At the r2SCAN meta-GGA level, K2PtS2 (space group No. 71) shows a computed band gap of 1.49 eV.
At the HSE06 hybrid DFT level, CdIn2Te4 (space group I-42m) shows a computed band gap of 1.35 eV. In experiments on CdIn2Te4 (I-4), the band gap is 1.27 eV (optical absorption).
At the PBE+D3 level, GeC (space group No. 166) (+1.2% uniaxial strain parallel to [0001]) shows a computed band gap of 0.39 eV.
According to r2SCAN meta-GGA, ordered In0.5Ga0.5P0.75Sb0.25 (space group No. 38) (atomic ordering with Pm symmetry) has a computed band gap of 0.15 eV.
According to HSEsol, Na2O (space group No. 224) has a computed band gap of 1.80 eV.
According to DFT-LDA, Ca3Rh4Ge4 (space group No. 217) has a computed band gap of 0.00 eV.
At the HSE06@PBE level, CdCl2 (space group No. 166) (+1.2% equibiaxial strain in (0001)) shows a computed band gap of 4.66 eV. As measured, unstrained CdCl2 (R-3m) has a band gap of 6.4 eV (single crystal, near-normal-incidence reflectance).
According to HSE06 hybrid DFT, CsK2Sb (space group No. 225) has a computed band gap of 1.62 eV. In experiments on it, the band gap is 1.0 eV (cubic, p-type photocathode).
At the r2SCAN meta-GGA level, Pb2BiO6 (space group No. 136) shows a computed band gap of 0.00 eV.
According to r2SCAN meta-GGA, hexagonal YInO3 (space group No. 185) has a computed band gap of 2.64 eV. In experiments on it, the band gap is 3.8 eV (powder, diffuse reflectance edge).
At the GW (G₀W₀@PBE) level, 3C-SiC (space group F-43m) (at 10 GPa) shows a computed band gap of 2.20 eV. In experiments on SiC (3C, F-43m) at ambient pressure, the band gap is 2.23 eV (300 K).
At the DFT (PBEsol) level, YTaO4 (space group No. 115) (under 4.5 GPa) shows a computed band gap of 2.29 eV. In experiments on YTaO4 (phase not stated) at ambient pressure, the optical gap is 5.2 eV (luminescence excitation spectrum).